InAsS₄ (I-4) by r2SCAN+rVV10 => molar heat capacity at constant volume at 50 K 44.4 J/(mol K), molar heat capacity at constant volume at 100 K 79.8 J/(mol K), molar heat capacity at constant volume at 200 K 118.8 J/(mol K), molar heat capacity at constant volume at 298 K 133.2 J/(mol K), molar heat capacity at constant volume at 600 K 145.2 J/(mol K), molar heat capacity at constant volume at 1000 K 148.2 J/(mol K)
CaRhN (P4/mmm) by r2SCAN meta-GGA => energy above the ground-state hull 0.0 meV/atom, energy of cohesion 4.82 eV per atom, N(EF) 0.39 per eV per atom, band-structure Sommerfeld coefficient γ_band 2.79 mJ/(mol K²), calculated density 5.40 g/cm3
Y₃Ir₂Al₃ (Pnma) by r2SCAN meta-GGA => energy above the ground-state hull 66 meV/atom, energy of cohesion 5.52 eV per atom, N(EF) 0.76 per eV per atom, band-structure Sommerfeld coefficient γ_band 14.32 mJ/(mol K²), calculated density 7.21 g/cm3, heat of formation with spin-orbit effects included -0.846 eV per atom
Ag₆Zn₂Ga₃ (R-3m) by r2SCAN meta-GGA => energy above the ground-state hull 56 meV/atom, energy of cohesion 2.58 eV per atom, N(EF) 0.27 per eV per atom, band-structure Sommerfeld coefficient γ_band 7.0 mJ/(mol K²), calculated density 8.98 g/cm3
Co2Ni3 (Fdd2) by r2SCAN meta-GGA => energy above the ground-state hull 113 meV/atom, energy of cohesion 4.59 eV per atom, N(EF) 1.03 per eV per atom, band-structure Sommerfeld coefficient γ_band 12.15 mJ/(mol K²), calculated density 9.09 g/cm3 [experimental value: Co0.4Ni0.6 (alloy, Fm-3m): density 9 g/cm³ (film, electrodeposited)]
MnPd5Bi (P4/mmm) by r2SCAN meta-GGA => energy above the ground-state hull 17 meV/atom, energy of cohesion 4.03 eV per atom, N(EF) 0.34 per eV per atom, band-structure Sommerfeld coefficient γ_band 5.67 mJ/(mol K²), calculated density 10.93 g/cm3, heat of formation with spin-orbit effects included -0.293 eV per atom
V₂Ru (P-3m1) by r2SCAN meta-GGA => energy above the ground-state hull 8 meV/atom, energy of cohesion 5.58 eV per atom, N(EF) 0.47 per eV per atom, band-structure Sommerfeld coefficient γ_band 3.33 mJ/(mol K²), calculated density 8.52 g/cm3
La₂B₃C₂ (P2/m) by r2SCAN meta-GGA => energy above the ground-state hull 35 meV/atom, energy of cohesion 6.44 eV per atom, N(EF) 0.37 per eV per atom, band-structure Sommerfeld coefficient γ_band 6.09 mJ/(mol K²), calculated density 5.32 g/cm3
SrCa₈As₆ (R-3) by r2SCAN+rVV10 => molar heat capacity at constant volume at 50 K 123 J/(mol K), molar heat capacity at constant volume at 100 K 255 J/(mol K), molar heat capacity at constant volume at 200 K 336 J/(mol K), molar heat capacity at constant volume at 298 K 356 J/(mol K), molar heat capacity at constant volume at 600 K 369 J/(mol K), molar heat capacity at constant volume at 1000 K 372 J/(mol K)
RhAl3 (Cmcm) by r2SCAN meta-GGA => lowest zone-center optical phonon frequency (negative if imaginary) 130.0 cm⁻¹, orientation-averaged linear thermal expansion coefficient αL(300 K) 11.70 ×10⁻⁶ K⁻¹, thermodynamic Grüneisen parameter γth at 300 K 1.963, Cp (300 K) 91.60 J/(mol K), entropy at 298.15 K 102.44 J/(mol K)
BaAl₂ZrO₆ (C2/c) by PET-MAD, harmonic, at constant volume, on a structure that the potential relaxed and DFT didn't => harmonic vibrational heat capacity at T = 298 K using a machine-learning force field (MLFF) 182 J/(mol K)
ScTi₅Zn₆ (C2/m) by r2SCAN meta-GGA => energy above the ground-state hull 34 meV/atom, energy of cohesion 3.28 eV per atom, N(EF) 0.32 per eV per atom, band-structure Sommerfeld coefficient γ_band 9.1 mJ/(mol K²), calculated density 5.89 g/cm3
WMo₃Te₄S₄ (P-6m2) by r2SCAN+rVV10 => molar heat capacity at constant volume at 50 K 64 J/(mol K), molar heat capacity at constant volume at 100 K 152 J/(mol K), molar heat capacity at constant volume at 200 K 240 J/(mol K), molar heat capacity at constant volume at 298 K 270 J/(mol K), molar heat capacity at constant volume at 600 K 292 J/(mol K), molar heat capacity at constant volume at 1000 K 296 J/(mol K)
Zr₂CoIr₃In₂ (C222), (010) plane strained biaxially by +3% by PBEsol+DMFT => Sommerfeld parameter γ 26.544 mJ/(mol K²)
Ti₃WN₆ (Cmc2₁) by r2SCAN, harmonic => upper-to-lower edge frequency ratio of the lowest phonon band gap (r2SCAN, 1 if no gap) 1.01, E_ZPE (r2SCAN) 78.0 meV/atom, entropy of lattice vibrations at 298 K at the r2SCAN level 164 J/(mol K)
PtGeSe4 (C2/m) by r2SCAN+rVV10 => molar heat capacity at constant volume at 50 K 40.2 J/(mol K), molar heat capacity at constant volume at 100 K 95.4 J/(mol K), molar heat capacity at constant volume at 200 K 132.0 J/(mol K), molar heat capacity at constant volume at 298 K 141.6 J/(mol K), molar heat capacity at constant volume at 600 K 147.6 J/(mol K), molar heat capacity at constant volume at 1000 K 148.8 J/(mol K)
cupric oxide (CuO) (P4₂/mmc) by r2SCAN meta-GGA => average atomic volume at 300 K 10.86 Å3/atom, mass density at 300 K 6.08 g/cm3, bulk modulus without zero-point or thermal effects 159 GPa, modulus of hydrostatic compression at a temperature of 0 K 155 GPa, modulus of hydrostatic compression at a temperature of 300 K 154 GPa, heat capacity at constant pressure (T = 300 K) 39.8 J/(mol K) [experimental value: CuO (C2/c): volume 10.13 Å³/atom (diffraction), heat capacity 42.2 J/(mol K) (298 K, printed as molar C_V); CuO (monoclinic, C2/c): density 6.4 g/cm³ (298 K)]
BaMgAgSn₂ (I-4m2) by r2SCAN meta-GGA => energy above the ground-state hull 0.0 meV/atom, energy of cohesion 3.14 eV per atom, N(EF) 0.25 per eV per atom, band-structure Sommerfeld coefficient γ_band 3.00 mJ/(mol K²), calculated density 6.01 g/cm3, heat of formation with spin-orbit effects included -0.518 eV per atom
C4H14MnN8O6 (P-1) by r2SCAN+rVV10 => phonon entropy Sph(50 K) 43 J/(mol K), phonon entropy Sph(100 K) 122 J/(mol K), phonon entropy Sph(200 K) 267 J/(mol K), phonon entropy Sph(298 K) 389 J/(mol K), phonon entropy Sph(600 K) 703 J/(mol K), phonon entropy Sph(1000 K) 1010 J/(mol K)
EuRu₄B₄ (I4₁/acd) by r2SCAN meta-GGA => energy above the ground-state hull 59 meV/atom, energy of cohesion 6.19 eV per atom, N(EF) 0.88 per eV per atom, band-structure Sommerfeld coefficient γ_band 18.63 mJ/(mol K²), calculated density 9.44 g/cm3
ZrPd6Zn (P4/mmm) by r2SCAN meta-GGA => energy above the ground-state hull 10 meV/atom, energy of cohesion 4.59 eV per atom, N(EF) 0.52 per eV per atom, band-structure Sommerfeld coefficient γ_band 9.84 mJ/(mol K²), calculated density 10.77 g/cm3
PdSnGe (F-43m) by r2SCAN meta-GGA => energy above the ground-state hull 124 meV/atom, energy of cohesion 3.96 eV per atom, N(EF) 0.34 per eV per atom, band-structure Sommerfeld coefficient γ_band 2.43 mJ/(mol K²), calculated density 8.06 g/cm3, heat of formation with spin-orbit effects included -0.208 eV per atom
HfRhIr (P6₃/mmc) by r2SCAN meta-GGA => energy above the ground-state hull 78 meV/atom, energy of cohesion 7.15 eV per atom, N(EF) 0.58 per eV per atom, band-structure Sommerfeld coefficient γ_band 4.08 mJ/(mol K²), calculated density 16.53 g/cm3, heat of formation with spin-orbit effects included -0.841 eV per atom
AlTa₇N₈ (Fm-3m) by r2SCAN meta-GGA => energy above the ground-state hull 373 meV/atom, energy of cohesion 7.12 eV per atom, N(EF) 0.42 per eV per atom, band-structure Sommerfeld coefficient γ_band 15.7 mJ/(mol K²), calculated density 14.07 g/cm3, heat of formation with spin-orbit effects included -1.011 eV per atom